First-principles data

1. Mg8Hg4Zn4TeS15 [Cm, no. 8]: r²SCANh average volume per atom 23.0 Å3/atom
2. Sr2Pt4Ga3As [C222, no. 21]: r²SCAN c 9.963 angstrom
3. Ti2NiPd6 [Fmmm, no. 69]: r²SCAN density of states at the Fermi level 0.30 per eV per atom
4. NaH2SeI [Pmma, no. 51]: r²SCAN+rVV10 electron effective mass along c 0.28 m_e, effective mass of electrons along the crystallographic b axis 0.33 m_e, electron mass parallel to the a-axis 0.53 m_e
5. β-thallium triborate: DD-r²SCANH with spin-orbit coupling calculated band gap Eg 6.49 eV
6. KSmP2S6 [P2_1, no. 4], at 600 K: r²SCAN κL ∥ a (within one 100 nm grain) 0.64 W/mK, lattice thermal conductivity κL of an individual 100 nm crystallite along the b axis 0.65 W/mK, lattice thermal conductivity along the c axis within a single 100 nm grain 0.34 W/mK
7. NiTeO4 [Pnc2, no. 30]: r²SCAN+U maximum altermagnetic spin splitting 0.22 eV, mean altermagnetic band splitting 0.034 eV, altermagnetic (AM) stabilisation energy ΔE = min(E_non-AM) − min(EAM) 1.5 meV per magnetic atom
8. Zr4Rh3Co [Pm]: HSEsol density of states within about 0.4 eV of the Fermi energy 0.454 states/eV per atom
9. TiCuGa [F-43m, no. 216]: r²SCAN ρ 6.40 g/cm3, cohesive energy of the solid 4.09 eV atom⁻¹
10. BaSrTl4S4 [P2/m]: r²SCAN (remark: doubtful) me* 0.51 m_e
11. 1L-InOCl/1L-ZrSe2: r²SCAN+rVV10 binding energy Eb 10.0 meV/Å², interfacial distance 3.33 angstrom, interlayer dipole step -0.0433 eV
12. strontium hexaaluminate (SrAl12O19) [P6_3/mmc, no. 194], (10-12) face, outermost layer O (out of AlO), subsurface half a plane of Al, AlO, O, 3 Al, Al2O8, O, 5 O, Sr, Al (out of AlO) and Al3O2: r²SCAN surface energy 2.06 J m⁻²
13. Y2SiO4Se [Pbcm, no. 57], electrons in the conduction band: r²SCAN + spin-orbit coupling max. power factor/τ (T = 300 K) 10 ×10¹⁰ W/(m K² s), max. power factor/τ (T = 600 K) 24 ×10¹⁰ W/(m K² s), max. power factor/τ (T = 900 K) 31 ×10¹⁰ W/(m K² s)
14. ordered Sn0.25Ge0.75 [C2, no. 5]: mBEEF density of states within about 0.4 eV of the Fermi energy 0.038 states/eV per atom
15. CsLiPbCl4 [P2_1/m, no. 11]: r²SCAN+rVV10 shortest Li–Cl bond length 2.28 angstrom, shortest Pb–Cl bond length 2.84 angstrom, shortest Cs–Cl bond length 3.29 angstrom
16. SrMg14NiO16 [P4/mmm]: r²SCAN+U heat of formation -2.84 eV atom⁻¹
17. Ta3VMn4 [P4/mmm, no. 123]: r²SCAN density of states at the Fermi energy including spin-orbit interaction 0.41 per eV per atom, cohesive energy with SOC 5.12 eV atom⁻¹
18. Cs2AgScI6 [Fm-3m, no. 225]: r²SCAN+rVV10 energy above the hull (EAH) 21 meV/atom, cohesive energy of the solid 3.13 eV atom⁻¹, ρ 4.86 g/cm3, formation energy per atom including spin-orbit coupling -1.345 eV atom⁻¹
19. Pb3SnS4 [P4/mmm]: vdW-DF heat of formation -0.74 eV atom⁻¹
20. AgGeSb [P2_13, no. 198]: GGA-PBEsol (remark: without LO-TO splitting) highest phonon wavenumber at q = 0 (without LO–TO splitting) 181 cm⁻¹
21. KLi2PS4 [I-42m, no. 121]: r²SCAN B/G 1.73, P-wave velocity VP 5.21 km s⁻¹, transverse wave speed cT 2.98 km s⁻¹, average sound velocity 3.31 km s⁻¹, TD 355 K, κL,min 0.81 W/mK
22. Sr5Mn5O13 [P4/m, no. 83]: r²SCAN+U net spin moment 0.00 Bohr magnetons per atom
23. NiRe2O8 [P-3m1], +1% biaxial strain in the (0001) plane: rVV10 lowest zone-center optical phonon frequency (negative if imaginary) -29.13 cm⁻¹
24. Ba3AsAt2 [C2/m, no. 12]: r²SCAN+rVV10 average volume per atom 42.9 Å3/atom
25. BaPtO3 [P63cm]: r²SCAN heat of formation -1.74 eV atom⁻¹
26. NaLuS2 [R-3m], Na vacancy, in the growth that favours it most: r²SCAN with HSE06 band edges (remark: further charges may be stable) formation energy with the Fermi level at midgap 0.03 eV
27. MgMn3Se2Te2 [P3m1]: vdW-DF2 net spin moment 1.87 Bohr magnetons per atom
28. layered lithium chromium oxide [R-3m, no. 166], spins alternating (10-11) planes: PBE0 largest atomic spin magnetic moment 2.841 μB; vs measured: LiCrO2 (R-3m): ordered moment = 2.68 μB (for Cr, neutron diffraction)
29. TlBa2(OH)7 [C2/c, no. 15]: r²SCAN shifted to the HSE06 gap lowest photon energy with direct absorption coefficient α_dir ≥ 1 μm⁻¹ 4.57 eV, calculated E_onset − Eg 0.46 eV, lowest photon energy with direct absorption coefficient α_dir ≥ 10 μm⁻¹ 5.19 eV, direct absorption coefficient at 589 nm 0.00 per μm, theoretical maximum power conversion efficiency of a 0.5 μm thick solar cell from direct absorption 0.0 %
30. rhombohedral La2GeI2 (0001) with a cubic CoSi (111) overlayer: r²SCAN+rVV10 (remark: this method failed a lab check: work of separation) work per unit area to separate the interface into two free surfaces 0.57 J m⁻²
31. silver indium sulfide (AgInS2) [R-3m, no. 166], F_S defect: r²SCAN with HSE06 band edges (+/0) charge transition level above the VBM 0.90 eV, (+/0) charge transition level below the CBM 0.01 eV
32. La3Co3Bi [P63/m], (0001) surface, 6.3 Å film: SevenNet-l3i5 (machine-learned potential) surface energy 0.67 J m⁻²